{"compound": "tarbuttite (zinc hydroxyphosphate) (Zn2(PO4)(OH))", "experimental value": "highest zone-centre phonon 3446 cm⁻¹ (Raman spectroscopy)", "method": "r2SCAN, harmonic", "vib. entropy (298 K, r2SCAN) [J/(mol K)]": 151.2, "minimum r2SCAN phonon frequency at cell-doubling zone-boundary points (negative if imaginary) [cm-1]": 41, "frequency of the top phonon branch at Γ at the r2SCAN level, ignoring LO-TO splitting [cm-1]": 3635, "r²SCAN mean phonon frequency [cm-1]": 579, "DFT-r2SCAN zero point energy [meV atom⁻¹]": 107.6, "r²SCAN minimum phonon frequency (negative if imaginary, otherwise set to 0) [cm-1]": 0}
{"compound": "CsCuO", "space_group": "Cmcm, no. 63", "method": "r2SCAN+rVV10, harmonic", "vib. entropy (298 K, r2SCAN) [J/(mol K)]": 113.4, "minimum r2SCAN phonon frequency at cell-doubling zone-boundary points (negative if imaginary) [cm-1]": 23, "frequency of the top phonon branch at Γ at the r2SCAN level, ignoring LO-TO splitting [cm-1]": 633, "r²SCAN mean phonon frequency [cm-1]": 211, "DFT-r2SCAN zero point energy [meV atom⁻¹]": 39.3, "upper-to-lower edge frequency ratio of the lowest phonon band gap (r2SCAN, 1 if no gap)": 1.18}
{"compound": "SrGaGeH", "space_group": "P3m1, no. 156", "method": "r2SCAN, harmonic", "vib. entropy (298 K, r2SCAN) [J/(mol K)]": 113.6, "minimum r2SCAN phonon frequency at cell-doubling zone-boundary points (negative if imaginary) [cm-1]": 69, "frequency of the top phonon branch at Γ at the r2SCAN level, ignoring LO-TO splitting [cm-1]": 1200, "r²SCAN mean phonon frequency [cm-1]": 354, "DFT-r2SCAN zero point energy [meV atom⁻¹]": 65.9, "r²SCAN minimum phonon frequency (negative if imaginary, otherwise set to 0) [cm-1]": 0}
{"compound": "LiSrN", "space_group": "P4_2/mmc, no. 131", "method": "r2SCAN, harmonic", "vib. entropy (298 K, r2SCAN) [J/(mol K)]": 69.9, "minimum r2SCAN phonon frequency at cell-doubling zone-boundary points (negative if imaginary) [cm-1]": 55, "frequency of the top phonon branch at Γ at the r2SCAN level, ignoring LO-TO splitting [cm-1]": 609, "r²SCAN mean phonon frequency [cm-1]": 290, "DFT-r2SCAN zero point energy [meV atom⁻¹]": 54.0, "r²SCAN minimum phonon frequency (negative if imaginary, otherwise set to 0) [cm-1]": 0}
{"compound": "Cs2Rb3AgSb2", "space_group": "R-3m, no. 166", "method": "r2SCAN+rVV10, harmonic", "vib. entropy (298 K, r2SCAN) [J/(mol K)]": 453.6, "minimum r2SCAN phonon frequency at cell-doubling zone-boundary points (negative if imaginary) [cm-1]": 3, "frequency of the top phonon branch at Γ at the r2SCAN level, ignoring LO-TO splitting [cm-1]": 195, "r²SCAN mean phonon frequency [cm-1]": 67, "DFT-r2SCAN zero point energy [meV atom⁻¹]": 12.4, "upper-to-lower edge frequency ratio of the lowest phonon band gap (r2SCAN, 1 if no gap)": 1.21}
{"compound": "wurtzite cadmium telluride (CdTe)", "space_group": "P6_3mc, no. 186", "experimental value": "CdTe (F-43m): standard entropy 100 J/(mol K) (single crystal, 298 K), highest zone-centre phonon 141 cm⁻¹ (Raman scattering)", "method": "r2SCAN, harmonic", "vib. entropy (298 K, r2SCAN) [J/(mol K)]": 95.6, "minimum r2SCAN phonon frequency at cell-doubling zone-boundary points (negative if imaginary) [cm-1]": 24, "frequency of the top phonon branch at Γ at the r2SCAN level, ignoring LO-TO splitting [cm-1]": 142, "r²SCAN mean phonon frequency [cm-1]": 99, "DFT-r2SCAN zero point energy [meV atom⁻¹]": 18.4, "r²SCAN minimum phonon frequency (negative if imaginary, otherwise set to 0) [cm-1]": 0}
{"compound": "Gd(OH)3", "space_group": "P63/m", "experimental value": "standard entropy 126.6 J/(mol K) (298.15 K, low-temperature calorimetry); Gd(OH)3 (P63/m): highest zone-centre phonon 3615 cm⁻¹ (nanostructure, FTIR)", "method": "harmonic phonons (r2SCAN, with PBEsol's Born charges)", "vib. entropy (298 K, r2SCAN) [J/(mol K)]": 110.6, "minimum r2SCAN phonon frequency at cell-doubling zone-boundary points (negative if imaginary) [cm-1]": 48, "frequency of the top phonon branch at Γ at the r2SCAN level, ignoring LO-TO splitting [cm-1]": 3796, "r²SCAN mean phonon frequency [cm-1]": 869, "DFT-r2SCAN zero point energy [meV atom⁻¹]": 161.7, "r²SCAN minimum phonon frequency (negative if imaginary, otherwise set to 0) [cm-1]": 0}